First-principles data

COSCl2 in P2_1/c / r2SCAN+rVV10 / energy above hull (E_hull) 98 meV/atom / cohesive energy 3.76 eV per atom / density 2.09 g cm⁻³
CaMgAu4Sn2 in R-3m / DFT-r2SCAN / first-neighbor distance r(Mg–Au) 2.77 angstrom / first-neighbor distance r(Au–Sn) 2.80 angstrom / first-neighbor distance r(Ca–Au) 3.14 angstrom
Ag2BiMnS4 in Pmn2_1 / DFT-r2SCAN (remark: metallic, and in good metals electrons carry most of the heat) / B/G 5.60 / longitudinal wave velocity 3.30 km s⁻¹ / speed of sound (transverse waves) 1.25 km s⁻¹ / mean sound speed 1.42 km s⁻¹ / T_Debye 146 K / glass limit of κ_lat 0.39 W m⁻¹ K⁻¹
Sr2VN3 in C2/c, W(V) center / r2SCAN with HSE06 band edges (remark: further charges may be stable) / ε(0/+1) − Ev 2.50 eV / Ec − ε(0/+1) 0.03 eV
Li15Au4 in I-43d / DFT-r2SCAN / lightness in the CIE L*a*b* color space 93 / a* value -1 / colour coordinate b* -4 / C* (CIELAB color) 4
film of Ba2SnO4(001) on NiO(100) / r2SCAN+rVV10 / ideal work of separation (W_sep) 0.99 J/m^2 / minimum interfacial distance 2.17 angstrom / dipole potential step across the interface -2.05 eV
Au2ZnGa2 in P63/mmc / DFT-r2SCAN / Fermi-level density of states g(EF) in the presence of SOC 0.32 per eV per atom
Nb8V2Mo in C2/m / DFT-r2SCAN / average volume of niobium atoms by Bader partitioning 17.6 Å3 / average volume of vanadium atoms by Bader partitioning 13.9 Å3 / average volume of molybdenum atoms by Bader partitioning 19.3 Å3
PtV/a-HfSiO4 gate stack / r2SCAN with HSE06 band edges (remark: a learned potential made the glass; doubtful) / ΦBp 4.354 eV
BaAlSi4O3N5 in Cmc2_1 / DFT-HSE06 / calculated minimum direct energy gap 4.57 eV / calculated energy gap including spin-orbit interaction 4.56 eV
alpha2-Ti3Ga(0001) surface / DFT-r2SCAN / WF 4.24 eV
ZnAl2GeN4 in I-42m / r2SCAN with HSE06 band edges / p-type limit of EF − EV 2.06 eV / n-type doping limit below the CBM 1.15 eV
Pmmm KAuO2(010) on I-42d CuGaSe2(101) / r2SCAN+rVV10 with HSE06 band edges / valence band offset ΔEv (positive if lower in CuGaSe2) -0.202 eV / conduction band offset ΔEc (positive if lower in CuGaSe2) 1.33 eV
RbPaOBr4 in C2/m / r2SCAN+SOC / valence-band spin splitting 0.00 meV / spin-splitting coefficient αVB 0.00 eV Å / spin splitting of the conduction band 0.00 meV / conduction band spin splitting parameter αc 0.00 eV Å
GaB in R3m / DFT-r2SCAN / ρλ figure of merit for basal-plane transport 9.699 10⁻¹⁶ Ω m² / bulk resistivity × MFP, c direction 6.900 10⁻¹⁶ Ω m²
wurtzite cadmium(II) telluride in P6_3mc, under +4.5% shear between [11-20] and [1-100] / DFT-r2SCAN (remark: without LO-TO splitting) / ω_max(Γ) 143 1/cm [experiment: unstrained CdTe (F-43m): highest zone-centre phonon 141 cm⁻¹ (Raman scattering)]
Mg5Ag6Al in Immm / DFT-r2SCAN / first-neighbor distance r(Ag–Al) 2.75 angstrom / first-neighbor distance r(Mg–Ag) 2.81 angstrom
Sb4O5Cl2 in P21/c, electrons / HSE06+SOC / maximum PF/τ at 300 K 5.4 ×10¹⁰ W/(m K² s) / maximum PF/τ at 900 K 26 ×10¹⁰ W/(m K² s)
dipotassium zinc diphosphate in P4_2/mnm, temp. 300 K / DFT-r2SCAN / cubic-to-harmonic force ratio in percent at classical thermal displacements 14 / four-phonon scattering as a percentage of all scattering of heat-carrying phonons 17 / Wigner coherence term as a percentage of total κL 29
ScPt2Ga in I-4m2 / BEEF-vdW / formation energy per atom -0.92 eV per atom
HfNiCuAl in F-43m / MACE-MPA-0 (machine-learned potential) / lowest optical phonon frequency at Γ (imaginary shown as negative) 122.2 1/cm
NbAu3 in P4/mmm / DFT-r2SCAN (remark: metallic, and in good metals electrons carry most of the heat) / electronic part of the thermal conductivity at 300 K derived from the electrical resistivity via the W–F law 54 W m⁻¹ K⁻¹ / B/G 4.11 / longitudinal wave velocity 3.68 km s⁻¹ / speed of sound (transverse waves) 1.58 km s⁻¹ / mean sound speed 1.78 km s⁻¹ / T_Debye 204 K / glass limit of κ_lat 0.56 W m⁻¹ K⁻¹
lithium triniobate in P2_1/c / DFT-PBEsol / static dielectric constant κ 35.6 [experiment: static permittivity 34]
Sc8SbTe3 in Pm / DFT-r2SCAN / mean net atomic charge of Sc from Bader analysis 0.99 e / mean net atomic charge of Sb from Bader analysis -2.28 e / mean net atomic charge of Te from Bader analysis -1.73 e
Cs3Pb2CuF9 in C2/m / DFT-r2SCAN / electron effective mass m* 5.50 mₑ
delafossite copper indium oxide in R-3m, In(Cu) center / r2SCAN with HSE06 band edges (remark: further charges may be stable) / ZPL energy for hole capture by the 0 charge state 1.18 eV / Franck–Condon shift for hole capture at charge 0 0.21 eV / average phonon energy ⟨ħω⟩ for hole trapping at a defect of charge 0 50 meV / classical barrier ΔEb for non-radiative hole capture in the 0 charge state 1.12 eV / emission maximum assuming radiative hole capture by a center of charge 0 0.97 eV / PL band width W(300 K) for hole capture by the 0 state 0.28 eV
Na2TaNbO4 in P-6m2, temperature: 300, mass of: Ta, mass: 92.9 / Boltzmann equation in PET-MAD, on a structure that the potential relaxed and DFT didn't, with Ta's mass set to 92.9 / orientationally averaged κph at T = 300 K from the BTE with a machine-learned force field and an artificial mass for one element 30.45 W m⁻¹ K⁻¹ / largest principal value of the MLIP-BTE lattice thermal conductivity tensor at 300 K after mass substitution on one element 40.73 W m⁻¹ K⁻¹ / lattice thermal conductivity along the least conductive direction at 300 K (BTE, machine-learned potential, atomic mass of one element changed) 9.90 W m⁻¹ K⁻¹ / κ_lat anisotropy (max/min) at 300 K from the phonon BTE using an ML potential, with mass substitution on one element 4.11 / average isotopically pure lattice thermal conductivity at 300 K (BTE, machine-learning potential, atomic mass of one element changed) 30.47 W m⁻¹ K⁻¹ / mean relative phonon linewidth at 300 K (BTE, machine-learning potential, one element's mass changed) 0.95 %
MgZnMo2N4 in P-3m1, -3.6% [0001] uniaxial strain / DFT-HSE06 / calculated Eg 1.05 eV
Au2Sn in Cmc21 / r2SCAN+SOC / formation energy per atom -0.03 eV per atom
film of BeO(10-10) on BaCO3(001), coincidence cell 3 / r2SCAN+rVV10 / ideal work of separation (W_sep) 0.423 J/m^2 / minimum interfacial distance 1.70 angstrom / dipole potential step across the interface 1.36 eV
C26H34N8NiO6S2 in P-1 / r2SCAN+rVV10 / effective mass of holes at 5° to the b-axis 30 mₑ
CdSO4 in Cmcm / PET-OMAD-S (machine-learned potential) / mean atomic volume 13.2 Å3/atom [experiment: CdSO4 (Pmn21): volume 12.12 Å³/atom (diffraction)]